Simulation summary

CZTSe (Cu₂ZnSnSe₄) [#121]
functional: r2SCAN+D4
ΔH_f: -0.46 eV per atom
measured: Cu2ZnSnSe4 (I-4): formation enthalpy = -392 kJ/mol, or -0.5079 eV/atom (calorimetry of direct synthesis from the elements)

AlSi₃Te₆ [#149]
functional: r2SCAN+D4
ΔH_f: -0.15 eV per atom

TaGaC [I4/mmm]
functional: r²SCAN
ΔH_f: -0.40 eV per atom

tritin octafluoride (Sn₃F₈) [#14]
functional: r2SCAN+rVV10
ΔH_f: -2.62 eV per atom

MgAu₅ [#12]
functional: r²SCAN
ΔH_f: -0.27 eV per atom

Ag₂Cu₃Al₂ [#12]
functional: MACE-MPA-0 (machine-learned potential)
ΔH_f: -0.11 eV per atom

FrBa₂Co₂F₉ [#160]
functional: r2SCAN+U
ΔH_f: -3.22 eV per atom

BaNbF6 [R-3m]
functional: r²SCAN
ΔH_f: -3.61 eV per atom

Hf₄Al₃ [#191]
functional: GGA-PBEsol
ΔH_f: -0.40 eV per atom

Ca₂GeSi [#38]
functional: r²SCAN
ΔH_f: -0.68 eV per atom

AlHf3N5 [Pnma]
functional: r²SCAN
ΔH_f: -1.78 eV per atom

Zr₃S₄Se₂ [#12]
functional: r2SCAN+rVV10
remark: doubtful: it includes the strain energy of another functional's geometry
ΔH_f: -1.76 eV per atom

GaSiTe3 [C2/m]
functional: r2SCAN+rVV10
ΔH_f: -0.14 eV per atom

KSc₅S₈ [#12]
functional: r²SCAN
ΔH_f: -2.15 eV per atom

L12 CrPt3 [Pm-3m]
functional: r²SCAN
ΔH_f: -0.34 eV per atom

aluminum selenide (Al₂Se₃) [#166]
functional: optPBE-vdW
ΔH_f: -0.83 eV per atom
measured: Al2Se3 (phase not stated): formation enthalpy = -129 kcal/mol (298 K)

Ga3Al2NP4 [Cm]
functional: SevenNet-0 (machine-learned potential)
ΔH_f: -0.43 eV per atom

TlAlP2O7 [P21/c]
functional: r²SCAN
ΔH_f: -2.50 eV per atom

ZnCd₂SSe₂ [#156]
functional: GGA-PBEsol
ΔH_f: -0.47 eV per atom

AgPtSb [#216]
functional: mBEEF
ΔH_f: -0.29 eV per atom

ZrFeNi₆ [#123]
functional: MACE-MPA-0 (machine-learned potential)
ΔH_f: -0.21 eV per atom

Ti5MoAu2 [P-4m2]
functional: PET-OMat-S (machine-learned potential)
ΔH_f: -0.31 eV per atom

FrRuCl₂F₄ [#2]
functional: MS-PBEl
remark: not the ground state
ΔH_f: -1.65 eV per atom

Au7In2SnSb2 [C2/m]
functional: r²SCAN
ΔH_f: -0.03 eV per atom

Fr₄Na₃AgS₄ [#12]
functional: GGA-PBEsol
ΔH_f: -0.80 eV per atom

Pb₄SnSe₂Te₃ [#160]
functional: HSE
ΔH_f: -0.48 eV per atom

Rh3Pt [P4/mmm]
functional: r²SCAN
ΔH_f: -0.02 eV per atom

potassium tellurate (K₂TeO₄) [#14]
functional: r2SCAN+rVV10
ΔH_f: -1.61 eV per atom

InGa₂Al₃Sb₆ [#156]
functional: DFT-LDA
ΔH_f: -0.15 eV per atom

BaAgAuSnSe₄ [#5]
functional: r2SCAN+rVV10
ΔH_f: -0.83 eV per atom

CrMn₂GeN [#140]
functional: r²SCAN
ΔH_f: -0.38 eV per atom

La₄Rh₇P₆ [#229]
functional: r²SCAN
ΔH_f: -1.08 eV per atom